Simulation summary

| Formula | Symmetry | System | Functional | Remark | Result | experiment |
|---|---|---|---|---|---|---|
| Ca2HgO2Cl2 | C2/m | - | DFT-r2SCAN | - | nearest neighbours (Hg–O) 2.01 Å; nearest neighbours (Ca–O) 2.29 Å; nearest neighbours (Ca–Cl) 2.81 Å | - |
| SrLaPd4In2 | P-6m2 | - | DFT-r2SCAN | - | reflectance (450 nm) 41 %; reflectance (550 nm) 43 %; reflectance (633 nm) 59 %; reflectance (650 nm) 62 % | - |
| TiTaSn4 | I4/mcm | - | DFT-r2SCAN | - | states at the Fermi level 0.63 per eV per atom | - |
| Gd3YV4O16 | C222 | - | DFT-r2SCAN | - | electrons per atom (filled shells, Gd 5d) 1.1; band centre from the valence band top (filled shells, Gd 5d) -2.52 eV; electrons per atom (filled shells, Gd 4f) 7.1; band centre from the valence band top (filled shells, Gd 4f) -1.89 eV; electrons per atom (filled shells, Y 4d) 1.1; band centre from the valence band top (filled shells, Y 4d) -2.52 eV | - |
| RbBF4 | Pnma | conduction electrons | r2SCAN + SOC | - | highest power factor over relaxation time (600 K) 8.8 ×10¹⁰ W/(m K² s); highest power factor over relaxation time (900 K) 16 ×10¹⁰ W/(m K² s) | - |
| Sr2NiO2ClI | I4mm | - | DFT (LDA) | doubtful: it includes the strain energy of another functional's geometry | formation energy -2.41 eV/atom | - |
| MoO3 | Pmc2_1 | - | DFT-r2SCAN | - | volume 13.7 Å³/atom | MoO3 (Pnma): volume 12.69 Å³/atom (diffraction) |
| GaUBr5 | C2/c | - | DFT-HSE06 | - | calculated least direct gap 2.60 eV | - |
| MgTiN2 | I-42d | - | r2SCAN+rVV10 | - | volume 12.4 Å³/atom | - |
| Mg2ZnTe3 | Cc | - | r2SCAN+rVV10 | - | bulk modulus 42 GPa | - |
| PbBiO(PO4) | P-1 | - | DFT-r2SCAN | - | strongest infrared line 956 cm-1; strongest infrared line's intensity 1474 km/mol; total infrared intensity 7397 km/mol; highest polar longitudinal frequency 1080 cm-1 | - |
| SiSeS | P2_1/c | - | DFT-HSE06 | - | calculated band gap 3.58 eV | - |